GdIn (Pm-3m, Z = 1, diffraction) was studied experimentally, and its volume of the unit cell equals 56.18 Å³.
KCo2As2 (ThCr2Si2-type tetragonal, I4/mmm, 10 atoms per cell, 295 K, powder x-ray diffraction) was studied experimentally, and its volume of the unit cell equals 196.9 Å³.
RbFe2S3 (Cmcm, 24 atoms per cell, powder X-ray diffraction) was studied experimentally, and its volume of the unit cell equals 564.4 Å³.
TbCo2Ge2 (I4/mmm, 10 atoms per cell, diffraction) was studied experimentally, and its volume of the unit cell equals 159.9 Å³.
BeAl2O4 (Pnma, 28 atoms per cell, diffraction) was studied experimentally, and its volume of the unit cell equals 228.5 Å³.
As measured, Li2SO4 (P21/c, 28 atoms per cell, diffraction) is found to have a volume of the unit cell of 327.5 Å³.
SmInCu2 (Fm-3m, 16 atoms per cell, diffraction) was studied experimentally, and its volume of the unit cell equals 305.1 Å³.
PrAlGe (I41md, Z = 4, diffraction) was studied experimentally, and its volume of the unit cell equals 264.9 Å³.
C10H5Cl4NS2 (P21, Z = 2, 303 K, diffraction) was studied experimentally, and its volume of the unit cell equals 672.4 Å³.
TmPO4 (zircon, I41/amd, Z = 4) was studied experimentally, and its volume of the unit cell equals 281 Å³.
VTa2O6 (trirutile, P42/mnm, 18 atoms per cell) was studied experimentally, and its volume of the unit cell equals 207.3 Å³.
As measured, MnO2 (I4/m, 24 atoms per cell, diffraction) is found to have a volume of the unit cell of 274.3 Å³.
As measured, ZnPtF6 (R-3, hexagonal axes, Z = 3, diffraction) is found to have a volume of the unit cell of 296.8 Å³.
As measured, RbTiAsO5 (Pna21, Z = 8, 295 K, diffraction) is found to have a volume of the unit cell of 953.8 Å³.
As measured, NdCd3 (Fm-3m, Z = 4, powder X-ray diffraction) is found to have a volume of the unit cell of 368.5 Å³.
As measured, Cu2ZnSnS4 (I-4, Z = 2, powder XRD) is found to have a volume of the unit cell of 320.1 Å³.
CsFeI4 (P21/c, Z = 4, diffraction) was studied experimentally, and its volume of the unit cell equals 1045 Å³.
As measured, Ho4CdNi (F-43m, Z = 16, Guinier powder X-ray diffraction) is found to have a volume of the unit cell of 2404 Å³.
C12H24Br2EuO6 (R3, hexagonal axes, Z = 3, 213 K, diffraction) was studied experimentally, and its volume of the unit cell equals 1470 Å³.
Rb2TeW3O12 (P31c, 36 atoms per cell, diffraction) was studied experimentally, and its volume of the unit cell equals 556.5 Å³.
As measured, Ti2Pd (I4/mmm, Z = 2, X-ray powder diffraction) is found to have a volume of the unit cell of 96 Å³.
ZnAs2O4 (P21/c, Z = 4, diffraction) was studied experimentally, and its volume of the unit cell equals 401.3 Å³.
As measured, H7C6O3F (P212121, 68 atoms per cell, 150 K, diffraction) is found to have a volume of the unit cell of 601.2 Å³.
MnSe (P63mc, Z = 2, diffraction) was studied experimentally, and its volume of the unit cell equals 98.79 Å³.